Simulation summary

With Boltzmann equation in r2SCAN, we obtain for alumotantite (aluminum tantalate) a relative coherence contribution to the lattice thermal conductivity at room temperature (BTE, r2SCAN) of 5.57 %, a κ_L,max/κ_L,min at room temperature (r2SCAN, BTE) of 2.01, a lowest directional κ_L at room temperature (r2SCAN, phonon BTE) of 6.96 W/(m·K), an average relative linewidth ⟨Γ/ω⟩ at room temperature from the r2SCAN phonon Boltzmann equation of 1.23 %, an average lattice thermal conductivity at room temperature from the Boltzmann transport equation with r2SCAN of 11.17 W/(m·K) and a mean phonon thermal conductivity κ_ph at room temperature and 20 nm grain size calculated with the r2SCAN functional of 4.62 W/(m·K). In the lab, AlTaO4 (C2/m) shows a thermal conductivity of 3.9 W/(m K) (polycrystal, 94.5% dense, 298 K, laser flash with DSC heat capacity). Calculations on Sr2La2MgTi3O12 [P1] with Boltzmann equation in r2SCAN yield a relative coherence contribution to the lattice thermal conductivity at room temperature (BTE, r2SCAN) of 42.14 %, a κ_L,max/κ_L,min at room temperature (r2SCAN, BTE) of 1.20, a lowest directional κ_L at room temperature (r2SCAN, phonon BTE) of 2.16 W/(m·K), an average relative linewidth ⟨Γ/ω⟩ at room temperature from the r2SCAN phonon Boltzmann equation of 4.50 % and a lattice thermal conductivity (κ_xx + κ_yy + κ_zz)/3 at room temperature in r2SCAN of 2.38 W/(m·K). Calculations on orthorhombic copper zinc silicon sulfide with Boltzmann equation in r2SCAN yield a relative coherence contribution to the lattice thermal conductivity at room temperature (BTE, r2SCAN) of 2.00 %, a κ_L,max/κ_L,min at room temperature (r2SCAN, BTE) of 1.28, a lowest directional κ_L at room temperature (r2SCAN, phonon BTE) of 6.54 W/(m·K), an average relative linewidth ⟨Γ/ω⟩ at room temperature from the r2SCAN phonon Boltzmann equation of 2.30 % and an average lattice thermal conductivity at room temperature from the Boltzmann transport equation with r2SCAN of 7.55 W/(m·K). Calculations on LuBiO2 [R-3m] with Boltzmann equation in r2SCAN yield a relative coherence contribution to the lattice thermal conductivity at room temperature (BTE, r2SCAN) of 2.26 % and an average relative linewidth ⟨Γ/ω⟩ at room temperature from the r2SCAN phonon Boltzmann equation of 2.32 %. Calculations on schiavinatoite (NbBO4) with Boltzmann equation in r2SCAN yield a relative coherence contribution to the lattice thermal conductivity at room temperature (BTE, r2SCAN) of 1.22 %, a κ_L,max/κ_L,min at room temperature (r2SCAN, BTE) of 1.34, a r2SCAN phonon thermal conductivity κ_ph in the direction of poorest heat conduction at room temperature of 34.53 W/(m·K), an average relative linewidth ⟨Γ/ω⟩ at room temperature from the r2SCAN phonon Boltzmann equation of 0.65 % and an average lattice thermal conductivity at room temperature from the Boltzmann transport equation with r2SCAN of 38.40 W/(m·K). With Boltzmann equation in r2SCAN, we obtain for tetragonal Cu2BeGeSe4 [I-42m] a relative coherence contribution to the lattice thermal conductivity at room temperature (BTE, r2SCAN) of 1.22 % and an average relative linewidth ⟨Γ/ω⟩ at room temperature from the r2SCAN phonon Boltzmann equation of 1.51 %. Calculations on CuAu-ordered copper indium sulfide [P-4m2] with Boltzmann equation in r2SCAN yield a relative coherence contribution to the lattice thermal conductivity at room temperature (BTE, r2SCAN) of 0.68 %, a κ_L,max/κ_L,min at room temperature (r2SCAN, BTE) of 1.17, a lowest directional κ_L at room temperature (r2SCAN, phonon BTE) of 8.54 W/(m·K), an average relative linewidth ⟨Γ/ω⟩ at room temperature from the r2SCAN phonon Boltzmann equation of 1.80 % and an average lattice thermal conductivity at room temperature from the Boltzmann transport equation with r2SCAN of 9.52 W/(m·K). In experiments on CuInS2 (chalcopyrite, I-42d), the thermal conductivity is 0.037 W/(cm K). With Boltzmann equation in r2SCAN, we obtain for orthorhombic Ti3Sn7O20 [Cmmm] a relative coherence contribution to the lattice thermal conductivity at room temperature (BTE, r2SCAN) of 5.15 %, a κ_L,max/κ_L,min at room temperature (r2SCAN, BTE) of 1.28, a r2SCAN phonon thermal conductivity κ_ph in the direction of poorest heat conduction at room temperature of 14.6 W/(m·K), an average relative linewidth ⟨Γ/ω⟩ at room temperature from the r2SCAN phonon Boltzmann equation of 1.45 % and an average lattice thermal conductivity at room temperature from the Boltzmann transport equation with r2SCAN of 16.18 W/(m·K). Calculations on tetragonal ordered Cu2Cd0.5Zn0.5SnS4 [P-42m] with Boltzmann equation in r2SCAN yield a relative coherence contribution to the lattice thermal conductivity at room temperature (BTE, r2SCAN) of 3.18 %, a κ_L,max/κ_L,min at room temperature (r2SCAN, BTE) of 1.24, a lowest directional κ_L at room temperature (r2SCAN, phonon BTE) of 5.97 W/(m·K), an average relative linewidth ⟨Γ/ω⟩ at room temperature from the r2SCAN phonon Boltzmann equation of 2.03 % and a lattice thermal conductivity (κ_xx + κ_yy + κ_zz)/3 at room temperature in r2SCAN of 6.94 W/(m·K). Calculations on orthorhombic MgPt3O6 [Cmmm] with Boltzmann equation in r2SCAN yield a relative coherence contribution to the lattice thermal conductivity at room temperature (BTE, r2SCAN) of 0.63 %, a κ_L,max/κ_L,min at room temperature (r2SCAN, BTE) of 1.71, a lowest directional κ_L at room temperature (r2SCAN, phonon BTE) of 22.48 W/(m·K), an average relative linewidth ⟨Γ/ω⟩ at room temperature from the r2SCAN phonon Boltzmann equation of 0.97 % and a lattice thermal conductivity (κ_xx + κ_yy + κ_zz)/3 at room temperature in r2SCAN of 30.3 W/(m·K). Calculations on Mg3MoN4 [Pmn21] with Boltzmann equation in r2SCAN yield a relative coherence contribution to the lattice thermal conductivity at room temperature (BTE, r2SCAN) of 0.68 %, a κ_L,max/κ_L,min at room temperature (r2SCAN, BTE) of 1.27, a r2SCAN phonon thermal conductivity κ_ph in the direction of poorest heat conduction at room temperature of 34.0 W/(m·K), an average relative linewidth ⟨Γ/ω⟩ at room temperature from the r2SCAN phonon Boltzmann equation of 0.66 % and an average lattice thermal conductivity at room temperature from the Boltzmann transport equation with r2SCAN of 39.43 W/(m·K).